GaY (space group Cmcm) by HSE03 → density of states within about 0.2 eV of the Fermi level 0.684 states/eV per atom, mean Fermi velocity 3.045 10⁵ m/s
C$_{2}$H$_{9}$BKN (space group P2$_{1}$/c) by r2SCAN+rVV10 with HSE06 band edges (remark: only lower bounds) → n type limit below conduction band 1.54 eV
MgSbF5 (space group P21/c) by r2SCAN → isochoric specific heat at 298 K 0.618 J/(g K)
CuLiTe$_{2}$Zn (space group P$\bar{4}$m2), $\mathrm{H_{i}}$ by the study of a defect (r2SCAN, against HSE06's band edges) → defect's formation energy in mid-gap, under the growth that favours it 1.64 eV
Ag$_{2}$O$_{7}$V$_{2}$ (space group C2/c) by r2SCAN shifted to the HSE06 gap → calculated onset above band gap 0.12 eV, onset of direct absorption at 10 per μm 2.06 eV, efficiency of an ideal solar cell 0.5 μm thick by direct absorption 20.0 %
B$_{2}$IrPd$_{3}$ (space group Pm) by r2SCAN → states at the Fermi level 0.24 per eV per atom
Ca$_{4}$Cu$_{3}$Ga (space group Pmm2) by r2SCAN → plasma frequency 3.79 eV, rms Fermi velocity 4.64 ×10⁵ m/s, resistivity times mean free path 17.4 ×10⁻¹⁶ Ω m², lowest plasma frequency 2.90 eV, highest plasma frequency 4.53 eV, resistivity times mean free path along best axis 12.9 ×10⁻¹⁶ Ω m²
O$_{6}$SbSrTe (space group P$\bar{3}$1c) by r2SCAN → gap slope with pressure 7.0 meV/GPa, calculated gap slope with log volume -0.57 eV, calculated least direct gap slope with log volume -0.39 eV, log moment slope with log volume -0.22, hydrostatic bulk modulus 81.3 GPa
RbNbTeO6 (space group Imma) by r2SCAN → mean Bader basin volume (Rb) 29.0 Å³, mean Bader basin volume (Nb) 8.8 Å³, mean Bader basin volume (Te) 8.3 Å³, mean Bader basin volume (O) 15.0 Å³
ordered Sb$_{2}$S$_{0.5}$Te$_{2.5}$ (space group Cm), 2D sheet, 1 layer by HSE06+D3 → calculated band gap 1.03 eV
Sc$_{0.375}$Y$_{0.625}$AlO$_{3}$ (space group Pnma), random-alloy phase by HSE06 → calculated band gap with spin-orbit coupling 6.52 eV
ordered Cd$_{0.25}$Zn$_{0.75}$S (space group R3m), at 3 GPa by LDA → volume 19.3 Å³ per atom
wurtz-kesterite Li$_{2}$S$_{4}$SnZn, $\mathrm{Au_{Zn}}$, 12.5% Au by HSE06 → lattice constant a 6.410 Å, lattice constant b 6.785 Å, lattice constant c 10.27 Å, mean distance from the doped site to its 4 nearest neighbours 2.485 Å, change in volume per atom 0.452 %
orthorhombic tridymite (SiO2) (space group C2221), -2% biaxial strain in the (100) plane by rigid-ion Morse (force field) → volume 14.4 Å³ per atom [lab value: unstrained SiO2 (C2221): volume 15.08 Å³/atom (diffraction)]
Ti3Rh5 (space group Cmmm) by r2SCAN → elastic constant (C44) 128 GPa, elastic constant (C55) 98.6 GPa, elastic constant (C66) 117 GPa
SrCa3Zr4O12 (space group P-42m) by TPSS (remark: doubtful: it includes the strain energy of another functional's geometry) → energy of mixing from SrZrO3 and CaZrO3 in the I4/mcm structure 1.913 meV/atom